[hybrid DFT (HSE06)] RuPS (P21/c): calculated E_gap = 1.24 eV
[DD-r2SCANH] AlP3O9 (R-3): calculated E_gap = 11.47 eV
[HSE06@PBE] BeZnSeTe (R3m), +3% uniaxial strain along [0001]: calculated E_gap = 2.21 eV
[DD-r2SCANH with spin-orbit coupling] CuAlPN3 (C222_1): calculated E_gap = 3.47 eV
[hybrid DFT (HSE06)] PbZnTe2 (P3m1): calculated E_gap = 1.44 eV
[HSEsol] AlBAs2 (P3m1): calculated E_gap = 0.83 eV
[hybrid DFT (HSE06)] ZnSnSb2 (I-42d), (110) surface, 6.7 Å film: calculated E_gap = 0.28 eV; vs experiment: bulk ZnSnSb2 (chalcopyrite, I-42d): band gap = 0.4 eV (298 K)
[hybrid DFT (HSE06)] LaBiO2Te (Cmcm): calculated E_gap = 1.64 eV
[DFT (LDA)] HfMoN (P3m1): calculated E_gap = 0.00 eV
[r2SCAN+D4] SiIF3 (P2_1/m): calculated E_gap = 4.75 eV
[hybrid DFT (HSE06)] Rb5K3O4 (Pm): calculated E_gap = 3.46 eV
[hybrid DFT (HSE06)] LiAgF4 (C2/m): calculated E_gap = 3.30 eV
[hybrid DFT (HSE06)] MgAl2O4 spinel (Fd-3m): calculated E_gap = 7.18 eV
[DFT (r2SCAN)] TcBe2 (P-62m): calculated E_gap = 0.00 eV
[DFT (r2SCAN)] FeNiBe3 (Cmcm), no spin: calculated E_gap = 0.00 eV
[DFT (r2SCAN)] VGeSi (I4mm): calculated E_gap = 0.00 eV
[hybrid DFT (HSE06)] InGeSbTe4 (I-4m2): calculated E_gap = 0.00 eV
[GLLB-SC] β-GaS (P6_3/mmc), nanosheet, 1 layer: calculated E_gap = 4.01 eV; vs experiment: GaS (beta-GaS, hexagonal layered, P63/mmc): band gap = 2.44 eV (few layers, 10.3 nm, spectroscopic imaging ellipsometry)
[HSE06@PBE] CaO: calculated E_gap = 5.62 eV; vs experiment: band gap = 7.0 eV (NaCl type, approximate value)
[DD-RSH-CAM with spin-orbit coupling] Rb2AgAs (Cmcm): calculated E_gap = 2.20 eV
[r2SCAN+rVV10] Rb4HfS4 (I-42m): calculated E_gap = 2.72 eV
[hybrid DFT (HSE06)] CdAs2O6 (P-31m), at 6 GPa: calculated E_gap = 4.01 eV
[DFT (r2SCAN)] Ba2BeAs2 (Ibam): calculated E_gap = 0.84 eV
[DFT (PBEsol)] CuCrS2 (R3m): calculated E_gap = 0.35 eV; vs experiment: CuCrS2 (R3m): band gap = 0.83 eV (nanostructure, UV-vis-NIR absorption)